Calculations on tetragonal ReCsO4 (I4_1/a) with HSE yield a calculated smallest direct gap of 5.96 eV.
Calculations on orthorhombic Cu8K2S7 (Imm2) with r²SCAN yield a density ρ of 4.43 g/cc, an energy above the lowest-energy combination of other phases of 32 meV/atom, an E_coh per atom of 3.64 eV atom⁻¹ and a density of states at the Fermi level of 0.62 per eV per atom.
With r2SCAN+U, we obtain for rhombohedral NbCoCa2O6 (R-3) a calculated smallest direct gap of 2.46 eV.
With r²SCAN, we obtain for CoH (Fm-3m) a highest zone-centre vibrational wavenumber excluding the longitudinal-optical (LO) shift of 878 cm⁻¹, a wavenumber of the softest optical phonon of 878 cm⁻¹ and a frequency of H vibrating in phase with its periodic images of 871 cm⁻¹.
Measurements on unstrained CdTe (F-43m) find a thermal conductivity of 7.5 W/(m K) (300 K). Measurements on unstrained CdTe (zincblende, F-43m) find a thermal conductivity of 0.06 W/(cm K), or 6 W/(m K). With PET-OMAD-S (machine-learned potential), we obtain for zinc blende CdTe (F-43m) (+2% biaxial strain in the (001) plane) a lowest optical-branch frequency at the BZ center (negative for an imaginary mode) of 138.4 cm⁻¹, an average lattice thermal conductivity at 300 K of 6.434 W/(m K), a lattice thermal conductivity perpendicular to the c axis at 300 K of 6.517 W/(m K), a lattice thermal conductivity parallel to c (300 K) of 6.269 W/(m K) and an average κL at 300 K (isotopically pure) of 6.572 W/(m K).
Calculations on tetragonal GaNaS2 (I-42d) with r²SCAN yield a calculated smallest direct gap of 3.28 eV.
Calculations on K2TeOF4 (C2/c) with r²SCAN yield a density ρ of 3.49 g/cc and an E_coh per atom of 3.75 eV atom⁻¹.
With r2SCAN+U, we obtain for orthorhombic TcVSr2O6 (Cmmm) a maximum atomic magnetic moment μ_max of 1.41 μ_B and a magnetisation μ0M of 0.10 T.
Calculations on orthorhombic Fe2RbF6 (Pnma) with HSE yield a calculated electronic band gap of 0.00 eV.
With r²SCAN, we obtain for trigonal Ba3Ti3O12B2 (P31m) (no spin) a calculated smallest direct gap of 3.37 eV.
Calculations on hexagonal TlZnCa (P-6m2) with r²SCAN yield a net magnetization of 0.00 μB/atom.
Calculations on tetragonal Zn2HgTe3 (I-4m2) with Stillinger-Weber (force field) yield a lowest optical-branch frequency at the BZ center (negative for an imaginary mode) of 51.46 cm⁻¹.
With r2SCAN+rVV10, we obtain for monoclinic Ti3ScN5 (Cm) a density ρ of 4.41 g/cc and an E_coh per atom of 6.59 eV atom⁻¹.
With GGA-PBE, we obtain for substitutional Bi on the Cd site (Bi_Cd) (site 2 of 3) in trigonal Zn3Cd3S4Se2 (P3m1) (1 in 9) (remark: doubtful: it includes the strain energy of another functional's geometry) a substitutional energy of 2.17 eV.
Calculations on trigonal ReTiRa2O6 (P-3m1) with r2SCAN+U yield a density ρ of 9.01 g/cc.
Calculations on trigonal Nb2TaC3 (P-3m1) with PET-MAD-S 1.6 (machine-learned potential) yield a lowest optical-branch frequency at the BZ center (negative for an imaginary mode) of 87.81 cm⁻¹.
Calculations on K2Pt3Te4 (Fmmm) with r2SCAN+rVV10 yield a density ρ of 7.39 g/cc, an energy above the lowest-energy combination of other phases of 53 meV/atom and an E_coh per atom of 3.99 eV atom⁻¹.
With r2SCAN, Reuss's bound at 300 K, we obtain for tetragonal ordered Sr0.5Ca0.5Tl3 (P4/mmm) a BR (300 K, r2SCAN) of 30 GPa.
Experimentally, CuTi (P4/mmm) has a volume of 14.08 Å³/atom (diffraction). With PET-OMAD-S (machine-learned potential), we obtain for orthorhombic CuTi (Pnma) a mean atomic volume of 13.8 Å3/atom.
Calculations on trigonal TiSrTeO6 (P312) with HSE yield a calculated smallest direct gap of 4.49 eV.
Calculations on a (0001)-oriented surface of hexagonal ScTlS2 (P6_3/mmc) (against: TiO2) with r2SCAN+rVV10 yield a surface ionisation energy I at the semilocal level of 3.80 eV and a surface electron affinity (semilocal DFT) of 2.64 eV.
With PBE+D3(BJ), we obtain for fluorite-type SrCl2 (Fm-3m) (+1% biaxial strain in the (001) plane) a lowest optical-branch frequency at the BZ center (negative for an imaginary mode) of 133.2 cm⁻¹.
Calculations on a neutral W vacancy in ZrWC (P3m1) (27-atom cell) with r²SCAN yield a mean outward relaxation of the nearest neighbours around the defect of 0.064 Å and a max. displacement of host atoms of 0.085 Å.
With r2SCAN+D4, we obtain for monoclinic C2N2S2 (C2/c) a net magnetization of 0.00 μB/atom.